Co2AsClO4 (P21/m, 16 atoms per cell, diffraction) | experimental | volume of the conventional unit cell 223.7 Å³, or 13.98 Å³ per atom
Yb(FeSb3)4 (Im-3, Z = 2, powder, 3 K, diffraction) | experimental | volume of the conventional unit cell 761 Å³, or 22.38 Å³ per atom